Computed values

crystal & symmetry & case & functional & γ [mJ/(mol K²)] & experimental value \\
\hline
Ni5Ge & Cmmm & (100) surface, 3.5 Å film & PBEsol+DMFT & 75.24 & - \\
TiNb$_2$Mn$_3$ & No. 123 & - & PBEsol+DMFT & 20.538 & - \\
Ru$_2$NiAl$_3$ & No. 123 & - & PBEsol+DMFT & 7.782 & - \\
Ni$_4$AgSe$_8$ & No. 216 & +2.4% [111] uniaxial strain & PBEsol+DMFT & 24.66 & - \\
Fe$_2$Ni$_4$SeS$_3$ & No. 8 & - & PBEsol+DMFT & 16.94 & - \\
Y$_6$HfTiO$_2$ & No. 51 & 2/2 superlattice & PBEsol+DMFT & 32.29 & - \\
Fe$_2$Al & No. 139 & - & PBEsol+DMFT & 73.56 & - \\
ZrTiN$_2$ & No. 187 & - & PBEsol+DMFT & 3.132 & - \\
Hf$_3$TiCN$_3$ & No. 71 & - & PBEsol+DMFT & 6.104 & - \\
NiAl$_2$ & No. 11 & - & PBEsol+DMFT & 4.029 & - \\
TiZnGa & P-6m2 & - & PBEsol+DMFT & 3.534 & - \\
PtRhCuAl$_3$ & No. 139 & - & PBEsol+DMFT & 4.866 & - \\
Zr$_2$Ru$_3$NiSi$_2$Ge & No. 38 & - & PBEsol+DMFT & 15.489 & - \\
Mg2CoZn2Cu & C2/m & - & PBEsol+DMFT & 7.716 & - \\
hexagonal FeGe & - & +3% [0001] uniaxial strain & PBEsol+DMFT & 53.50 & FeGe (P213): Sommerfeld coefficient = 10.6 mJ/(mol K²) (at low temperatures, from the heat capacity, on single crystals) \\
VAl & Cm & - & PBEsol+DMFT & 4.682 & - \\
MgRuGa$_2$ & No. 14 & - & PBEsol+DMFT & 3.012 & - \\
YFeSi & No. 129 & - & PBEsol+DMFT & 7.095 & - \\
CoTe$_5$ & No. 10 & - & PBEsol+DMFT & 10.260 & - \\
NbPt & No. 221 & - & PBEsol+DMFT & 8.574 & - \\
Hf$_3$TaRh$_2$ & No. 123 & - & PBEsol+DMFT & 8.880 & - \\
Mn2C & I4/mcm & - & PBEsol+DMFT & 26.121 & - \\
Mo2GaC MAX phase & P63/mmc & -0.75% uniaxial strain along [11-20] & PBEsol+DMFT & 6.156 & - \\
paramontroseite VO$_2$ & No. 62 & - & PBEsol+DMFT & 27.483 & - \\
NbIrSi & No. 74 & - & PBEsol+DMFT & 4.065 & - \\
TaRhPtZn & No. 119 & - & PBEsol+DMFT & 3.180 & - \\
HfTaV2C4 & Cmmm & - & PBEsol+DMFT & 12.520 & - \\
La$_2$Ir$_3$RhGe$_4$ & No. 115 & at 10 gigapascals & PBEsol+DMFT & 15.22 & - \\
CoNiCu & No. 99 & - & PBEsol+DMFT & 57.33 & - \\
NbW$_3$ & No. 225 & (110)-oriented surface, 6.7 Å thick & PBEsol+DMFT & 12.240 & - \\
CoNiCu$_2$ & No. 160 & (11$\bar{2}$0)-oriented surface, 3.7 Å thick & PBEsol+DMFT & 112.68 & - \\
TiMoCo3Pt3 & P-4m2 & - & PBEsol+DMFT & 58.496 & - \\